DFT results

When CaY2Al9 (R-3m) is calculated with DFT (r2SCAN), the E_above_hull is 39 meV per atom, the cohesive energy is 3.92 eV atom⁻¹, the total density of states (TDOS) at E_F is 0.37 per eV per atom, the bare electronic specific heat coefficient γ is 10.6 mJ/(mol K²) and the ρ is 3.22 g cm⁻³. When Y3IrPd2Al3 (P-62m) is calculated with DFT (r2SCAN), the E_above_hull is 8 meV per atom, the cohesive energy is 5.21 eV atom⁻¹, the total density of states (TDOS) at E_F is 0.53 per eV per atom, the bare electronic specific heat coefficient γ is 11.25 mJ/(mol K²), the ρ is 7.06 g cm⁻³ and the ΔE_f with SOC is -0.938 eV atom⁻¹. When Cr2 In1 Te4 (#227) is calculated with r2SCAN+rVV10, the E_above_hull is 21 meV per atom, the cohesive energy is 3.31 eV atom⁻¹, the total density of states (TDOS) at E_F is 0.31 per eV per atom, the bare electronic specific heat coefficient γ is 5.11 mJ/(mol K²), the ρ is 5.99 g cm⁻³ and the ΔE_f with SOC is -0.422 eV atom⁻¹. We ran r2SCAN+rVV10 on As12 Eu11 Zn6 (#12) and found that its E_above_hull is 0.0 meV per atom, its cohesive energy is 3.68 eV atom⁻¹, its total density of states (TDOS) at E_F is 0.21 per eV per atom, its bare electronic specific heat coefficient γ is 14.5 mJ/(mol K²) and its ρ is 7.11 g cm⁻³. We ran DFT (r2SCAN) on Ag1 Sc6 Zn3 (#11) and found that its E_above_hull is 64 meV per atom, its cohesive energy is 3.39 eV atom⁻¹, its total density of states (TDOS) at E_F is 0.81 per eV per atom, its bare electronic specific heat coefficient γ is 19.1 mJ/(mol K²) and its ρ is 4.75 g cm⁻³. When Al1 Ru1 Zr1 (#63) is calculated with DFT (r2SCAN), the E_above_hull is 65 meV per atom, the cohesive energy is 5.88 eV atom⁻¹, the total density of states (TDOS) at E_F is 0.54 per eV per atom, the bare electronic specific heat coefficient γ is 3.81 mJ/(mol K²) and the ρ is 7.08 g cm⁻³. We ran DFT (r2SCAN) on Cu3 Mg4 Pd1 (#123) and found that its E_above_hull is 48 meV per atom, its cohesive energy is 3.06 eV atom⁻¹, its total density of states (TDOS) at E_F is 0.30 per eV per atom, its bare electronic specific heat coefficient γ is 5.60 mJ/(mol K²) and its ρ is 5.33 g cm⁻³. We ran DFT (r2SCAN) on Al1 Co2 Ir2 Ti2 Zn1 (#115) and found that its E_above_hull is 0.0 meV per atom, its cohesive energy is 5.50 eV atom⁻¹, its total density of states (TDOS) at E_F is 0.29 per eV per atom, its bare electronic specific heat coefficient γ is 5.52 mJ/(mol K²), its ρ is 10.72 g cm⁻³ and its ΔE_f with SOC is -0.725 eV atom⁻¹. When Fe1 Rh5 Ti2 (#55) is calculated with DFT (r2SCAN), the E_above_hull is 5 meV per atom, the cohesive energy is 5.80 eV atom⁻¹, the total density of states (TDOS) at E_F is 0.62 per eV per atom, the bare electronic specific heat coefficient γ is 11.60 mJ/(mol K²) and the ρ is 9.93 g cm⁻³. When Co1 Ti2 (#63) is calculated with DFT (r2SCAN), the E_above_hull is 82 meV per atom, the cohesive energy is 4.89 eV atom⁻¹, the total density of states (TDOS) at E_F is 0.85 per eV per atom, the bare electronic specific heat coefficient γ is 6.03 mJ/(mol K²) and the ρ is 5.94 g cm⁻³. In the lab, Co1 Ti2 (Fd-3m) shows a Sommerfeld coefficient of 5.85 mJ/(mol K²) (by heat capacity, on a single crystal). We ran DFT (r2SCAN) on Ga1 Rh2 Sc4 (#166) and found that its E_above_hull is 96 meV per atom, its cohesive energy is 5.02 eV atom⁻¹, its total density of states (TDOS) at E_F is 0.55 per eV per atom, its bare electronic specific heat coefficient γ is 9.03 mJ/(mol K²) and its ρ is 5.65 g cm⁻³. We ran DFT (r2SCAN) on Ba1 Ca5 (#8) and found that its E_above_hull is 7 meV per atom, its cohesive energy is 2.07 eV atom⁻¹, its total density of states (TDOS) at E_F is 0.49 per eV per atom, its bare electronic specific heat coefficient γ is 6.90 mJ/(mol K²) and its ρ is 2.00 g cm⁻³.